Computed values

[an estimate of Ce³⁺'s light (PBEsol ΔSCF and a learned potential's force constants)] monoclinic ScGdRb2O4 in P2/c, no. 13: estimated Ce³⁺ Stokes shift = 0.25 eV, estimated PL linewidth of each Ce(III) doublet component at T = 300 K = 218 meV
[an estimate of Ce³⁺'s light (r2SCAN+U ΔSCF and a learned potential's force constants)] tetragonal Al2Mg2SrN4 in P4/m, no. 83, site: Sr2: estimated Ce³⁺ Stokes shift = 0.17 eV, estimated PL linewidth of each Ce(III) doublet component at T = 300 K = 175 meV
[an estimate of Ce³⁺'s light (r2SCAN+U ΔSCF and a learned potential's force constants)] Sr4SnO6 in R-3c: estimated Ce³⁺ Stokes shift = 0.34 eV, estimated PL linewidth of each Ce(III) doublet component at T = 300 K = 248 meV